Computed values

According to DFT-r2SCAN, arsenopyrite-type FeAsTe has a highest phonon frequency of 353 cm-1, a highest longitudinal phonon frequency at gamma of 353 cm-1, a mean phonon frequency of 204 cm-1, a Debye temperature of the mean phonon frequency of 392 K, a widest phonon gap of 13 cm-1 and a zero point energy of 38.0 meV/atom.
At the r2SCAN+U level, MgNiP2O7 in C2, monoclinic shows a highest phonon frequency of 1234 cm-1, a highest longitudinal phonon frequency at gamma of 1233 cm-1, a mean phonon frequency of 501 cm-1, a Debye temperature of the mean phonon frequency of 961 K, a widest phonon gap of 200 cm-1 and a zero point energy of 93.2 meV/atom.
According to r2SCAN+U, Sr2CoRhO6 in C2/m (remark: may be too low, without LO-TO splitting) has a highest phonon frequency of 711 cm-1.
At the DFT-r2SCAN level, AgPN2 in I-42d, tetragonal shows a highest phonon frequency of 1131 cm-1, a highest longitudinal phonon frequency at gamma of 1131 cm-1, a mean phonon frequency of 471 cm-1, a Debye temperature of the mean phonon frequency of 904 K, a widest phonon gap of 215 cm-1 and a zero point energy of 87.6 meV/atom.
At the r2SCAN+rVV10 level, C2H4K2N8O2 in P21/c shows a highest phonon frequency of 3370 cm-1, a highest longitudinal phonon frequency at gamma of 3370 cm-1, a mean phonon frequency of 847 cm-1, a Debye temperature of the mean phonon frequency of 1624 K, a widest phonon gap of 1552 cm-1 and a zero point energy of 157.5 meV/atom.
At the r2SCAN+rVV10 level, C2H6KN4O4P in Fdd2 shows a highest phonon frequency of 3573 cm-1, a highest longitudinal phonon frequency at gamma of 3573 cm-1, a mean phonon frequency of 992 cm-1, a Debye temperature of the mean phonon frequency of 1902 K, a widest phonon gap of 1538 cm-1 and a zero point energy of 184.4 meV/atom.
According to DFT-r2SCAN, low-temperature Mn4Al11 has a highest phonon frequency of 433 cm-1, a mean phonon frequency of 260 cm-1, a Debye temperature of the mean phonon frequency of 499 K, a widest phonon gap of 0 cm-1, a zero point energy of 48.4 meV/atom and an isochoric specific heat at 298 K of 0.630 J/(g K).
At the DFT-r2SCAN level, PdSnF6 in R-3, rhombohedral shows a highest phonon frequency of 621 cm-1, a highest longitudinal phonon frequency at gamma of 620 cm-1, a mean phonon frequency of 273 cm-1, a Debye temperature of the mean phonon frequency of 524 K, a widest phonon gap of 122 cm-1 and a zero point energy of 50.8 meV/atom.
According to DFT-r2SCAN, CuMgRhO4 in Imma, orthorhombic (remark: may be too low, without LO-TO splitting) has a highest phonon frequency of 649 cm-1.
In the lab, CuCrS2 (R3m) shows a Debye temperature of 261 K (polycrystal, from elastic constants, from pulse-echo speeds of sound at room temperature). According to DFT-r2SCAN, CuCrS2 in R3m, rhombohedral has a highest phonon frequency of 413 cm-1, a mean phonon frequency of 222 cm-1, a Debye temperature of the mean phonon frequency of 425 K, a widest phonon gap of 37 cm-1, a zero point energy of 41.2 meV/atom and an isochoric specific heat at 298 K of 0.498 J/(g K).
At the DFT-r2SCAN level, Ba2SrRuO6 in I4/m, tetragonal (remark: may be too low, without LO-TO splitting) shows a highest phonon frequency of 737 cm-1.
At the DFT-r2SCAN level, ZnMnScS4 in Imma, orthorhombic shows a highest phonon frequency of 384 cm-1, a mean phonon frequency of 209 cm-1, a Debye temperature of the mean phonon frequency of 401 K, a widest phonon gap of 6 cm-1, a zero point energy of 38.9 meV/atom and an isochoric specific heat at 298 K of 0.540 J/(g K).
According to DFT-r2SCAN, Pd5Cu5B2 in F-43m has a highest phonon frequency of 568 cm-1, a mean phonon frequency of 194 cm-1, a Debye temperature of the mean phonon frequency of 372 K, a widest phonon gap of 69 cm-1, a zero point energy of 36.1 meV/atom and an isochoric specific heat at 298 K of 0.314 J/(g K).
At the r2SCAN+U level, CaNiP4O12 in C2/c, monoclinic shows a highest phonon frequency of 1360 cm-1, a highest longitudinal phonon frequency at gamma of 1345 cm-1, a mean phonon frequency of 521 cm-1, a Debye temperature of the mean phonon frequency of 1000 K, a widest phonon gap of 114 cm-1 and a zero point energy of 96.9 meV/atom.
According to r2SCAN+U, La2ScVO6 in P21/c has a highest phonon frequency of 689 cm-1, a mean phonon frequency of 317 cm-1, a Debye temperature of the mean phonon frequency of 609 K, a widest phonon gap of 80 cm-1, a zero point energy of 59.0 meV/atom and an isochoric specific heat at 298 K of 0.428 J/(g K).
At the r2SCAN+rVV10 level, ordered CdTe0.2Se0.8 in P3m1, trigonal shows a highest phonon frequency of 202 cm-1, a highest longitudinal phonon frequency at gamma of 202 cm-1, a mean phonon frequency of 118 cm-1, a Debye temperature of the mean phonon frequency of 226 K, a widest phonon gap of 15 cm-1 and a zero point energy of 21.9 meV/atom.
According to r2SCAN+rVV10, LaYIn2Se4 in P2/m, monoclinic has a highest phonon frequency of 209 cm-1, a highest longitudinal phonon frequency at gamma of 209 cm-1, a mean phonon frequency of 102 cm-1, a Debye temperature of the mean phonon frequency of 196 K, a widest phonon gap of 0 cm-1 and a zero point energy of 19.0 meV/atom.
According to DFT-r2SCAN, Cu3(AsF6)F6 in Im-3m (remark: has imaginary modes; may be too low, without LO-TO splitting) has a highest phonon frequency of 699 cm-1.
According to r2SCAN+rVV10, MgHg2Te3 in Cmc21, orthorhombic has a highest phonon frequency of 262 cm-1, a highest longitudinal phonon frequency at gamma of 262 cm-1, a mean phonon frequency of 109 cm-1, a Debye temperature of the mean phonon frequency of 209 K, a widest phonon gap of 103 cm-1 and a zero point energy of 20.2 meV/atom.
According to DFT-r2SCAN, Ba2Ca2Cu3HgO8 in P4/mmm, tetragonal (remark: may be too low, without LO-TO splitting) has a highest phonon frequency of 641 cm-1.
At the DFT-r2SCAN level, orthorhombic LaScO3 shows a highest phonon frequency of 669 cm-1, a mean phonon frequency of 311 cm-1, a Debye temperature of the mean phonon frequency of 597 K, a widest phonon gap of 72 cm-1, a zero point energy of 57.9 meV/atom and an isochoric specific heat at 298 K of 0.436 J/(g K).
According to DFT-r2SCAN, Ta3S2 in Aem2, orthorhombic (remark: may be too low, without LO-TO splitting) has a highest phonon frequency of 395 cm-1.
According to DFT-r2SCAN, monoclinic NdAl3(BO3)4 in C2/c, monoclinic has a highest phonon frequency of 1487 cm-1, a highest longitudinal phonon frequency at gamma of 1487 cm-1, a mean phonon frequency of 580 cm-1, a Debye temperature of the mean phonon frequency of 1114 K, a widest phonon gap of 171 cm-1 and a zero point energy of 108.0 meV/atom.
In experiments on Gd2O3 (C2/m), the Debye temperature is 362 K (polycrystal, from elastic constants, sonic resonance). At the DFT-r2SCAN level, A-Gd2O3 shows a highest phonon frequency of 589 cm-1, a highest longitudinal phonon frequency at gamma of 582 cm-1, a mean phonon frequency of 284 cm-1, a Debye temperature of the mean phonon frequency of 545 K, a widest phonon gap of 0 cm-1 and a zero point energy of 52.9 meV/atom.
According to r2SCAN+rVV10, BaPtTe in P63/mmc (remark: may be too low, without LO-TO splitting) has a highest phonon frequency of 173 cm-1.
According to DFT-r2SCAN, Li3Ba2NbN4 in C2/c, monoclinic has a highest phonon frequency of 820 cm-1, a highest longitudinal phonon frequency at gamma of 816 cm-1, a mean phonon frequency of 322 cm-1, a Debye temperature of the mean phonon frequency of 619 K, a widest phonon gap of 89 cm-1 and a zero point energy of 60.0 meV/atom.
At the r2SCAN+U level, LiCeO2 in P21/c, monoclinic shows a highest phonon frequency of 643 cm-1, a highest longitudinal phonon frequency at gamma of 643 cm-1, a mean phonon frequency of 306 cm-1, a Debye temperature of the mean phonon frequency of 586 K, a widest phonon gap of 17 cm-1 and a zero point energy of 56.8 meV/atom.
At the DFT-r2SCAN level, BaSrCaSeO6 in F-43m, cubic shows a highest phonon frequency of 745 cm-1, a mean phonon frequency of 331 cm-1, a Debye temperature of the mean phonon frequency of 634 K, a widest phonon gap of 104 cm-1, a zero point energy of 61.5 meV/atom and an isochoric specific heat at 298 K of 0.444 J/(g K).
According to DFT-r2SCAN, Cs3ZnH5 in I4/mcm, tetragonal has a highest phonon frequency of 1516 cm-1, a mean phonon frequency of 469 cm-1, a Debye temperature of the mean phonon frequency of 899 K, a widest phonon gap of 673 cm-1, a zero point energy of 87.2 meV/atom and an isochoric specific heat at 298 K of 0.325 J/(g K).
According to r2SCAN+rVV10, MgCd2Se3 in Imm2 has a highest phonon frequency of 308 cm-1, a highest longitudinal phonon frequency at gamma of 308 cm-1, a mean phonon frequency of 147 cm-1, a Debye temperature of the mean phonon frequency of 281 K, a widest phonon gap of 75 cm-1 and a zero point energy of 27.3 meV/atom.
According to DFT-r2SCAN, ordered CaZr0.5Ti0.5O3 in P21/c, monoclinic has a highest phonon frequency of 789 cm-1, a mean phonon frequency of 335 cm-1, a Debye temperature of the mean phonon frequency of 643 K, a widest phonon gap of 192 cm-1, a zero point energy of 62.3 meV/atom and an isochoric specific heat at 298 K of 0.626 J/(g K).
According to DFT-r2SCAN, Ca2CuF6 in Cmce has a highest phonon frequency of 562 cm-1, a highest longitudinal phonon frequency at gamma of 561 cm-1, a mean phonon frequency of 264 cm-1, a Debye temperature of the mean phonon frequency of 507 K, a widest phonon gap of 34 cm-1 and a zero point energy of 49.1 meV/atom.